First-principles data

PbPd5 (space group No. 155) was studied in PET-OMat-S (machine-learned potential) (remark: without LO-TO splitting), where its highest optical phonon frequency at Γ equals 179 cm-1.

CoAuSe2 (space group No. 194) (in the AuCoS2 lattice) was studied in DFT (PBEsol) (remark: without LO-TO splitting), where its highest optical phonon frequency at Γ equals 396 cm-1.

Within DFT (PBEsol), AlGa2Bi2Sb5 (space group No. 160) (remark: without LO-TO splitting) is found to have a highest optical phonon frequency at Γ of 307 cm-1.

NbPt2Ge2 (space group No. 139) was studied in PET-OMat-S (machine-learned potential) (remark: without LO-TO splitting), where its highest optical phonon frequency at Γ equals 307 cm-1.

Within HISS, CuIrZr4 (space group No. 65) (remark: without LO-TO splitting) is found to have a highest optical phonon frequency at Γ of 235 cm-1.

EuCrTeO6 (space group P-31c) was studied in r2SCAN meta-GGA (remark: without LO-TO splitting), where its highest optical phonon frequency at Γ equals 685 cm-1.

AlInS3 (space group No. 194) (+2% (10-10) biaxial strain) was studied in DFT (PBEsol) (remark: without LO-TO splitting), where its highest optical phonon frequency at Γ equals 452 cm-1.

Within SevenNet-0 (machine-learned potential), CsSiO6I (space group No. 149) (remark: without LO-TO splitting) is found to have a highest optical phonon frequency at Γ of 724 cm-1.

CoMgGe (space group No. 129) (+1.5% (001) biaxial strain) was studied in DFT (PBEsol) (remark: without LO-TO splitting), where its highest optical phonon frequency at Γ equals 289 cm-1.

Within BLYP, AlB2-type NbB2 (space group P6/mmm) (+3.6% shear strain between [11-20] and [0001]) (remark: without LO-TO splitting) is found to have a highest optical phonon frequency at Γ of 735 cm-1.

Within r2SCAN meta-GGA, MoRh2Ba3O9 (space group No. 194) (remark: without LO-TO splitting) is found to have a highest optical phonon frequency at Γ of 777 cm-1.

Within PET-MAD-S 1.6 (machine-learned potential), GaPtLaMg2 (space group No. 107) (remark: without LO-TO splitting) is found to have a highest optical phonon frequency at Γ of 292 cm-1.

Within r²SCAN+U, VMn2O6 (space group No. 136) (remark: without LO-TO splitting) is found to have a highest optical phonon frequency at Γ of 757 cm-1.

MoTiC2 (space group No. 160) was studied in r2SCAN meta-GGA (remark: without LO-TO splitting), where its highest optical phonon frequency at Γ equals 739 cm-1.

SnY3N (space group No. 221) was studied in DFT (PBEsol) (remark: without LO-TO splitting), where its highest optical phonon frequency at Γ equals 424 cm-1.

Within r2SCAN meta-GGA, ordered K1.5Na0.5MoO4 (space group No. 15) (remark: without LO-TO splitting) is found to have a highest optical phonon frequency at Γ of 937 cm-1.

Within HSE06 hybrid DFT, InTl2Co4Mn (space group No. 47) (remark: doubtful: the cell isn't fully relaxed; without LO-TO splitting) is found to have a highest optical phonon frequency at Γ of 229 cm-1.

Within r²SCAN+U, RuFeBa4O8 (space group No. 65) (remark: without LO-TO splitting) is found to have a highest optical phonon frequency at Γ of 686 cm-1.

Within r2SCAN meta-GGA, Sc2SnSiO7 (space group Cm) (on the lattice of Sc2SnGeO7) (remark: without LO-TO splitting) is found to have a highest optical phonon frequency at Γ of 1037 cm-1.

Pr2(C2O4)(HPO3)2·4H2O (space group No. 2) was studied in r2SCAN meta-GGA (remark: without LO-TO splitting), where its highest optical phonon frequency at Γ equals 3674 cm-1.

Within PET-OMAD-S (machine-learned potential), CdCu2GeS2Se2 (space group No. 42) (-1.2% (001) biaxial strain) (remark: without LO-TO splitting) is found to have a highest optical phonon frequency at Γ of 336 cm-1.

Within DFT (PBEsol), Pt2B (space group No. 194) (shear strain of +3.38% between the [0001] and [11-20] directions) (remark: without LO-TO splitting) is found to have a highest optical phonon frequency at Γ of 550 cm-1.

PtMoNb2 (space group No. 225) was studied in DFT (PBEsol) (remark: without LO-TO splitting), where its highest optical phonon frequency at Γ equals 207 cm-1.

Within r2SCAN meta-GGA, HgCu2GeTe2S2 (space group No. 42) (remark: without LO-TO splitting) is found to have a highest optical phonon frequency at Γ of 315 cm-1.

KNiAl2(PO4)3·2H2O (space group No. 15) was studied in r²SCAN+U (remark: without LO-TO splitting), where its highest optical phonon frequency at Γ equals 3556 cm-1.

InMgRbBr6 (space group No. 149) was studied in r2SCAN meta-GGA (remark: without LO-TO splitting), where its highest optical phonon frequency at Γ equals 251 cm-1.

InKO2 (space group No. 166) was studied in HSE06 hybrid DFT (remark: without LO-TO splitting), where its highest optical phonon frequency at Γ equals 495 cm-1.

SnAgZr (space group No. 139) was studied in MACE-MPA-0 (machine-learned potential) (remark: without LO-TO splitting), where its highest optical phonon frequency at Γ equals 187 cm-1.

AgMgF4 (space group P21/c) was studied in r2SCAN meta-GGA (remark: without LO-TO splitting), where its highest optical phonon frequency at Γ equals 523 cm-1.

Within r2SCAN meta-GGA, BaO2 (space group No. 14) (remark: without LO-TO splitting) is found to have a highest optical phonon frequency at Γ of 889 cm-1. As measured, BaO2 (I4/mmm) has a highest zone-centre phonon of 843 cm⁻¹ (powder, Raman).

ordered InP0.8As0.2 (space group No. 44) was studied in PET-OMat-S+D3(BJ) (machine-learned potential) (remark: without LO-TO splitting), where its highest optical phonon frequency at Γ equals 331 cm-1.

ordered Mg0.5Cd0.25Zn0.25Te (space group No. 38) was studied in r2SCAN meta-GGA (remark: without LO-TO splitting), where its highest optical phonon frequency at Γ equals 267 cm-1.